Simulation summary

With hybrid DFT (HSE06), we obtain for BaCeNi2As2 in #164 a computed band gap of 0.00 eV.
With hybrid DFT (HSE06), we obtain for Sr2FeScAsO3 in #129 a computed band gap of 1.32 eV.
Calculations on ordered Ga0.4Al0.6P in #8 with DD-RSH-CAM yield a computed band gap of 2.28 eV.
Calculations on LiBeN in #14 with hybrid DFT (HSE06) yield a computed band gap of 3.92 eV.
With r2SCAN+U, we obtain for CeWO4Br in #7 a computed band gap of 1.57 eV.
With hybrid DFT (HSE06), we obtain for KHSi2O5 in #62 a computed band gap of 6.96 eV.
With hybrid DFT (HSE06), we obtain for LaNbO4 in #141 a computed band gap of 5.74 eV. Experiment gives LaNbO4 (monoclinic fergusonite, C2/c) a band gap of 4.35 eV (powder, UV-vis diffuse reflectance).
With hybrid DFT (HSE06), we obtain for NaBiS2 in #166 a computed band gap of 2.12 eV. As measured, NaBiS2 (alloy, Fm-3m) has a band gap of 1.4 eV (nanostructure, optical absorption).
With hybrid DFT (HSE06), we obtain for Ca2ZrTiO6 in #14 a computed band gap of 4.58 eV.
Calculations on C2H14F4O5SZr in P-1 with r2SCAN+rVV10 yield a computed band gap of 5.20 eV.
Calculations on K3Er2YSe6 in C2/m with hybrid DFT (HSE06) (remark: 4f levels left out) yield a computed band gap of 2.75 eV.
With hybrid DFT (HSE06), we obtain for C4H10Sb in #2 a computed band gap of 1.88 eV.
With DFT (PBEsol), we obtain for WB in I41/amd (on the lattice of VB) a computed band gap of 0.00 eV. As measured, unstrained WB (I41/amd) has a band gap of 0 eV (a metal, no gap).
With hybrid DFT (HSE06), we obtain for GdYAsI2 in P3m1 a computed band gap of 0.00 eV.
Calculations on ZrV2Te6 in #12 with hybrid DFT (HSE06) yield a computed band gap of 0.00 eV.
With DD-PBE0, we obtain for C18H10O2 in P21/c a computed band gap of 4.44 eV.
Calculations on stannite-type Cu2ZnSiTe4 (uniaxial strain ∥ [110]: -0.75%) with PBEsol+U yield a computed band gap of 0.38 eV. In the lab, unstrained Cu2ZnSiTe4 (tetragonal, I-42m) shows a band gap of 1.47 eV.
With HSE06+D3(BJ), we obtain for Sn2TiSe4Te2 in C2/m (at 4.5 GPa) a computed band gap of 0.00 eV.
With hybrid DFT (HSE06), we obtain for CuBe3BS5 in #20 a computed band gap of 3.33 eV.
Calculations on Cs3Ag2GaS4 in #14 with hybrid DFT (HSE06) yield a computed band gap of 3.09 eV.
With DD-RSH-CAM, we obtain for ordered SrS0.5Te0.5 in #123 (in the unit cell of Ba2STe) a computed band gap of 3.58 eV.
Calculations on Co3Si in #194 (uniaxial strain ∥ [0001]: +1.2%) with DFT (r2SCAN) yield a computed band gap of 0.00 eV. Experimentally, unstrained Co3Si (phase not stated) has a band gap of 0 eV (metallic, no gap).
Calculations on Cr4Ir3Rh in #139 with hybrid DFT (HSE06) yield a computed band gap of 0.00 eV.
With hybrid DFT (HSE06), we obtain for TlPb2BrF4 in P4/mmm a computed band gap of 3.81 eV.